Calculated properties

Ba$_{2}$BiSbO$_{6}$ in R$\bar{3}$ by DFT (PBEsol) → length of lattice vector a 6.070 angstrom, c-axis lattice parameter 14.62 angstrom, crystal density 7.489 g/cm^3, mean NN distance 2.179 angstrom [experiment: a = 6.057, c = 14.781 Å (diffraction)]
YAl$_{2}$Ge in P4/mmm by r2SCAN meta-GGA → maximum ρλ over the transport axes 12.8 ×10⁻¹⁶ Ω m²
cubic BaS(100) deposited on cubic BaO(100) by r2SCAN+rVV10 with HSE06 band edges → VBM of BaS relative to BaO 0.0564 eV, CBM of BaS relative to BaO -0.105 eV
tetragonal ZnSiAs$_{2}$(100) deposited on cubic CuBr(100), fit 2 by HSE06 hybrid DFT (remark: this method missed its lab check) → VBM of ZnSiAs$_{2}$ relative to CuBr -0.36 eV, CBM of ZnSiAs$_{2}$ relative to CuBr -0.85 eV
HgIn$_{4}$P$_{4}$S in R3m, substitutional carbon on the phosphorus site, 3a position with (x, y, z) = (0, 0, 0.25) by DD-RSH-CAM (remark: further charges may be stable) → trap level E$_{t}$ − E$_{v}$ (1+/1-) 0.05 eV, trap depth E$_{c}$ − E$_{t}$ (1+/1-) 1.18 eV
SbSe$_{2}$ in C2/m by r2SCAN+rVV10 → crystal density 5.64 g/cm^3, energy above the lowest-energy combination of other phases -2 meV atom⁻¹, atomisation energy per atom 2.98 eV per atom
ordered ZnSnAs$_{1.5}$Sb$_{0.5}$ in C2, substitutional gold on the zinc site, 1 out of 8 by N12 (remark: doubtful: it includes the strain energy of another functional's geometry) → substitutional energy 0.76 eV
amorphous HfO$_{2}$ covered by crystalline Ta$_{3}$HfC$_{4}$, with 7 interfacial O atoms per nm² by r2SCAN with HSE06 band edges (remark: a learned potential made the glass; doubtful) → Schottky barrier height for holes 3.964 eV
HfPt9Ga2 in P4/mmm by r2SCAN meta-GGA → C11 327 GPa, C12 196 GPa, C13 196 GPa, C33 327 GPa, C44 96.2 GPa, C66 100 GPa
ordered Ni$_{3}$Si$_{0.5}$Ge$_{0.5}$ in R$\bar{3}$m, under uniaxial strain of +0.5% in the [0001] direction by r2SCAN meta-GGA → average transverse strain -0.125 %
LaScSb in I4/mmm by r2SCAN meta-GGA → mean atomic volume 29.0 Å3/atom
La$_{8}$CoNi$_{2}$Ir in P2/m by r2SCAN meta-GGA → total magnetic moment per atom 0.00 μB per atom
KAg$_{2}$IrBr$_{8}$ in P$\bar{1}$ by r2SCAN+rVV10 → Ag 4d contribution to N(E$_{F}$) in states per eV per Ag atom 0.53, Ir 5d contribution to N(E$_{F}$) in states per eV per Ir atom 0.73, Br 4p contribution to N(E$_{F}$) in states per eV per Br atom 0.44
LiNbO3-type lithium tantalate, substitutional chlorine on the oxygen site by r2SCAN with HSE06 band edges (remark: further charges may be stable) → 0–0 transition energy for hole capture starting from charge state 0 4.84 eV, lattice relaxation energy for hole capture by the 0 charge state 0.87 eV, mean phonon energy of the q → q + 1 hole-capture transition with q = 0 86 meV, Huang–Rhys factor S (lower bound, hole capture, q = 0) 10.2, classical hole capture barrier from the configuration coordinate diagram (initial charge 0) 4.53 eV, emission peak energy for radiative hole capture in charge state 0 3.97 eV
CsAc$_{2}$PtO$_{5}$ in P4/mbm by r2SCAN meta-GGA → mean Bader atomic volume of cesium 29.2 Å³, mean Bader atomic volume of platinum 19.5 Å³, mean Bader atomic volume of actinium 20.9 Å³, mean Bader atomic volume of oxygen 13.7 Å³
Ti$_{3}$TaN$_{4}$ in Pm$\bar{3}$m by r2SCAN meta-GGA → bandgap calculated with spin–orbit coupling (SOC) 0.00 eV
VFe2Pd8 in C2/m by r2SCAN meta-GGA → avg. Bader charge (V) 1.26 e, avg. Bader charge (Fe) 0.78 e, avg. Bader charge (Pd) -0.35 e
Sr$_{2}$SnSe$_{3}$F$_{2}$ in Pnma by r2SCAN meta-GGA → static ε$_{r}$ 11.7
ordered AgInS$_{0.5}$Se$_{1.5}$ in C2 by PET-OMAD-S (machine-learned potential) → K$_{0}$ 49 GPa
C$_{4}$H$_{7}$CdIN$_{2}$OS$_{2}$ in P2$_{1}$/c by r2SCAN+rVV10 → calculated rate of change of the minimum vertical gap with the natural logarithm of volume 0.52 eV, bulk modulus (K) 14.1 GPa
Zr2Ga in I4/mcm by MS2 → enthalpy of formation -0.54 eV per atom [experiment: formation enthalpy -160 kJ/mol (by direct synthesis calorimetry)]
LaMg$_{3}$Ru in P2$_{1}$/m by r2SCAN meta-GGA → maximum ρλ over the transport axes 36.4 ×10⁻¹⁶ Ω m²
TiNbWAl in I$\bar{4}$m2 by DFT (PBEsol) → mean atomic volume 16.1 Å3/atom
intermetallic TmNi₂Al₃ in No. 191 by r2SCAN meta-GGA → K$_{0}$ 127 GPa
Mg$_{6}$IrPd$_{2}$ in P$\bar{3}$m1 by DFT (PBEsol) → density of states within about 0.4 eV of the Fermi energy 0.347 states/eV per atom
CuAl$_{3}$Se$_{5}$ in P1 by r2SCAN meta-GGA → C45 0.1 GPa, C46 -0.8 GPa, C56 -2.0 GPa
NiCu$_{2}$Sn in Amm2 by DFT (PBEsol) → density of states within about 0.2 eV of the Fermi energy 0.438 states/eV per atom, G$_{H}$ 51.78 GPa, isotropic Young's modulus in the Voigt–Reuss–Hill (VRH) scheme 139.3 GPa, Poisson's ratio ν$_{H}$ in the Hill approximation 0.345, polycrystalline P-wave velocity 4.797 km/s, speed of sound (shear waves, polycrystal) 2.332 km/s
UAuSi in P$\bar{6}$m2 by r2SCAN meta-GGA → EFG asymmetry parameter η at the Si site 0.12
PrBi$_{2}$O$_{4}$Br in P4/mmm, temperature: 300 K by r2SCAN meta-GGA → median heat-carrier MFP 30 nm, median speed of heat-carrying phonons 2.1 km/s, median lifetime of heat-carrying phonons 15 ps
Mg2OSe in Pmmn, O on Se's site by r2SCAN with HSE06 band edges → trap depth E$_{c}$ − E$_{t}$ (1+/0) 3.37 eV
hexabromodisilane in R$\bar{3}$ by TASK → hole effective mass m$_{h}$* harmonically averaged over directions 2.754 m0
Fd-3m LuIr2(100) on Cmcm Y3Ge4(001) by r2SCAN+rVV10 → work of interfacial separation 3.26 J/m², shortest distance across the interface 2.44 angstrom, contact potential difference V$_{CPD}$ 1.88 eV